DFT results

Experimentally, Cu3 S4 Sb1 (famatinite, I-42m) has a band gap of 0.74 eV (298 K). With DD-r2SCANH with spin-orbit coupling, we obtain for Cu3 S4 Sb1 (space group #215) a calculated energy band gap of 2.00 eV.
With DFT (r2SCAN), we obtain for La6Lu3Ir (space group P63/mmc) a calculated density of 7.72 g cm⁻³, a cohesive energy of 4.57 eV atom⁻¹ and a N(E_F) of 1.31 per eV per atom.
Experimentally, CeSi (orthorhombic FeB-type, Pnma) has a saturation moment per atom of 0.875 μB (single crystal). With DFT (PBE), we obtain for cerium monosilicide (space group #63) a maximum local moment m_max of 0.75 μ_B, a saturation magnetization of 0.00 T, a magnitude of the spin polarization at the Fermi level of 0.0 % and an energy of the lowest non-ferromagnetic order relative to the ferromagnetic state of -4 meV per magnetic atom.
Calculations on ZnSc2Se4 (zinc scandium selenide) (space group #62) with DFT (r2SCAN) (remark: without LO-TO splitting) yield a maximum zone-center phonon frequency (no LO-TO splitting) of 306 cm^-1.
With r2SCAN+rVV10, we obtain for technetium(VII) fluoride (space group #41) a calculated Kane energy E_P of the lowest direct interband transition of 0.01 eV.
With DFT (r2SCAN), we obtain for the Li-Pd compound Li3Pd2 (space group #166) a r2SCAN logarithmically averaged phonon energy ħω_log of 19.5 meV and an electron–phonon coupling constant times mean square phonon energy in r2SCAN of 107 meV².
With r2SCAN+rVV10, we obtain for Th3P4-type La3Te4 a calculated energy band gap of 0.00 eV.
Calculations on ScFeZnGa4 (space group P4/mmm) with DFT (r2SCAN) yield an average volume per atom of 16.1 Å3/atom.
Calculations on hcp elemental cadmium (pressurized to 3 GPa) with DFT-LDA yield a lowest Γ-point phonon frequency excluding acoustic modes (imaginary reported as negative) of 50.10 cm^-1.
With DFT-LDA, we obtain for As2 Ga2 In1 P1 (space group #119) an average volume per atom of 23.0 Å3/atom.
With r2SCAN+rVV10, we obtain for Li2EuBe2Si2 (lithium europium beryllium silicide) (space group #166) an E_f of -0.33 eV atom⁻¹.
Calculations on MgMnV4O6 (space group P3m1) with r2SCAN+U yield a calculated density of 5.17 g cm⁻³ and a signed distance to the hull of all other phases (positive above) of 43 meV/atom.
Calculations on Li2NiN (lithium nickel nitride) (space group #191) with DFT (r2SCAN) yield an average volume per atom of 10.7 Å3/atom.
With Boltzmann equation in r2SCAN, we obtain for Al3 Be3 C3 N1 (space group #160) (temperature: 300) a directionally averaged lattice thermal conductivity κ_L at 300 K from the r2SCAN phonon BTE of 25.05 W/(m·K).
With an optimally tuned hybrid (PBE-based, with a spin-orbit correction), we obtain for K3 S2 Se2 Ta1 (space group #42) a calculated difference between the minimum direct gap and the fundamental gap with the optimally tuned hybrid functional of 0.00 eV.
Calculations on Ir7Si (iridium silicide) (space group #225) with DFT (r2SCAN) yield an E_f of -0.10 eV atom⁻¹.
Calculations on the Lu-Zn-Sn compound LuZnSn (space group #216) with DFT-LDA yield a C44 of 26.44 GPa, a Poisson's ratio ν_H in the Hill approximation of 0.317, a longitudinal sound speed in the polycrystalline material of 3.575 km/s, a shear sound speed (polycrystalline) of 1.849 km/s and a Θ_D (elastic) of 222.8 K.
With DFT (PBE), we obtain for CoB (space group Pnma) (+2.4% uniaxial strain along [010]) a longest Co bond length in the first coordination shell of 2.165 Å and an average strain perpendicular to the loading direction of -0.773 %.
Calculations on Fe3Ag (space group Pm-3m) with PW91 yield a magnetic moment per atom of 1.87 μB per atom.
Calculations on Ag1 H4 Li1 N2 (space group #43) with revPBE (remark: doubtful: it includes the strain energy of another functional's geometry) yield an E_f of -0.16 eV atom⁻¹.
Calculations on iron diboride (space group #62) with DFT (r2SCAN) yield an E_f of -0.14 eV atom⁻¹.
Calculations on C1 N1 Nb4 Ru2 (space group #164) with DFT (PBEsol) yield a K_0 of 262 GPa.
Calculations on the Sc-Au-Ga compound ScAu2Ga (space group #225) with DFT (r2SCAN) yield a magnetic moment per atom of 0.00 μB per atom.
Calculations on Cl1 Co1 I1 (space group #9) with r2SCAN+U yield a largest altermagnetic splitting between spin-up and spin-down bands of 0.28 eV, an average altermagnetic spin splitting of 0.070 eV and an energy of the lowest non-altermagnetic order relative to the lowest altermagnetic order of 6.0 meV per magnetic atom.
With DFT (r2SCAN), we obtain for sodium pentazolate (space group #38) (remark: without LO-TO splitting) a maximum zone-center phonon frequency (no LO-TO splitting) of 1271 cm^-1.
With DFT (r2SCAN), we obtain for the Y-Zn compound YZn12 (space group #139) an E_f of -0.21 eV atom⁻¹.
Calculations on Lu1 O4 Sb1 (space group #15) with hybrid DFT (HSE06) yield a calculated min. direct gap of 4.05 eV.
In experiments on Y2O3 (Ia-3), the volume is 14.87 Å³/atom (diffraction). Calculations on A-type yttrium sesquioxide (space group #164) with hybrid DFT (HSE06) yield an average volume per atom of 13.5 Å3/atom.
Calculations on TlLaHf2S6 (space group Pmc21) with r2SCAN+rVV10 yield a calculated density of 6.39 g cm⁻³, a signed distance to the hull of all other phases (positive above) of 37 meV/atom and a cohesive energy of 5.62 eV atom⁻¹.
Calculations on As1 Br1 Sn1 (space group #11) with r2SCAN+rVV10 yield an average volume per atom of 27.5 Å3/atom.
In experiments on unstrained SrHgO2 (P3221), the volume is 20.14 Å³/atom (diffraction). With DFT (PBEsol), we obtain for SrHgO2 (space group R-3m) (+0.75% biaxial strain in the (0001) plane) an average volume per atom of 20.1 Å3/atom.
Calculations on Cd1 Ge1 O2 (space group #129) with HSE03 yield a calculated minimum direct band gap of 2.321 eV.